DFT results

Within QSGW with the vertex, Li2Ti4O9 (space group P-3c1) is found to have a band gap by QSGW with the vertex of 5.62 eV and a least direct gap by QSGW with the vertex of 5.74 eV.

FeSi-type RuSi (space group P213) was studied in QSGW with the vertex, where its band gap by QSGW with the vertex equals 0.35 eV and its least direct gap by QSGW with the vertex equals 0.47 eV. As measured, it has a band gap of 0.26 eV (electrical transport) and a band gap of 0.31 eV (activated resistivity).